Simulation summary

Compound, Space group, Case, Method, Remark, Result, experimental value
2H delafossite AgAlO2, -, "iron atom occupying a silver lattice site (Fe_Ag), substitution level 1/8", GGA-PBEsol, -, net spin magnetization integrated over the cell 3 μ_B; largest atomic spin magnetic moment 2.739 μ_B, -
AlB2-type ZrB2, P6/mmm, -, LAK, -, effective isotropic shear modulus μ 242 GPa; polycrystalline elastic modulus E 543 GPa; Poisson coefficient ν in the isotropic approximation 0.124; single-crystal elastic constant C11 581 GPa; single-crystal elastic constant C12 50.7 GPa; single-crystal elastic constant C13 116 GPa, "shear modulus 225 GPa (ceramic), Young's modulus 489 GPa (ceramic, 298 K, 99.8% dense), Poisson's ratio 0.11 (polycrystal), C11 567.8 GPa (single crystal, 300 K), C12 56.9 GPa (single crystal, 300 K), C13 121 GPa (hexagonal)"
MgMnVO4, C222_1, -, r²SCAN+U shifted to the HSE06 gap, -, refractive index extrapolated to infinite wavelength 2.15; high-frequency relative permittivity 4.64; 589 nm refractive index 2.29; long-wavelength Δn 0.263; birefringence (λ = 589 nm) 0.377; direct optical absorption onset E_onset at 1 μm⁻¹ 2.68 eV, -
amorphous Ge37Te56Se7, -, -, r2SCAN meta-GGA, a learned potential made the glass, DC dielectric constant 26.881, -